With DFT-HSE06, we obtain for Hg2MgSe2Te (Cm) a computed smallest direct gap of 0.795 eV. With perturbation theory (r2SCAN), we obtain for sulvanite-type TaCu3Te4 (temperature: 300, bands: hse06, carriers: electrons, doping: 19) an electronic permittivity, as AMSET was given it of 8.9. Calculations on CoRu8Nb2Ta (Cm) (under biaxial strain of -1.5% in the (001) plane, other dimensions fixed) with DFT-r2SCAN yield a computed band gap of 0.00 eV. Calculations on c-BN (-0.5% (111) biaxial strain) with DFT-r2SCAN yield a volume of 5.8 Å³/atom. In experiments on unstrained BN (F-43m), the volume is 5.91 Å³/atom (diffraction). With r2SCAN+rVV10, we obtain for a (10-17)-oriented La2N surface (R-3m) a work function of 2.59 eV. Calculations on ZnCaSi2N4 (I-4) with r2SCAN + spin-orbit coupling yield a valence spin splitting of 0.00 meV and a conduction spin splitting of 0.00 meV. With DFT-r2SCAN, we obtain for GdRaF5 (C2/c) a net magnetic moment of 1.00 μB/atom. Calculations on AlScSe3 (C2/m) with r2SCAN+rVV10 yield a density of 4.09 g/cm³ and a cohesive energy of 4.67 eV/atom. With rMGGAC, we obtain for Cl substituting for Se (site 1 of 2) in Mo2SSe2Te (P3m1) (25% Cl) a net spin moment of the cell of 1.02 μB and a largest spin moment on one atom of 0.911 μB. With r2SCAN + spin-orbit coupling, we obtain for positive charge carriers (holes) in CaB2O(OH)6·2H2O (P-1) (remark: The holes are so heavy that they may hop rather than move in bands, which the calculation assumes) a highest power factor over relaxation time (300 K) of 3.2 ×10¹⁰ W/(m K² s), a highest power factor over relaxation time (600 K) of 3.6 ×10¹⁰ W/(m K² s) and a highest power factor over relaxation time (900 K) of 4.2 ×10¹⁰ W/(m K² s). Calculations on a H_i center in Ga3ZnON3 (P1) (in the growth environment that most promotes this defect) with r2SCAN with HSE06 band edges yield a formation energy with Fermi level in mid gap of 0.96 eV. Calculations on Zr4HfMg2 (Cmmm) with DFT-r2SCAN yield a formation energy of 0.07 eV/atom.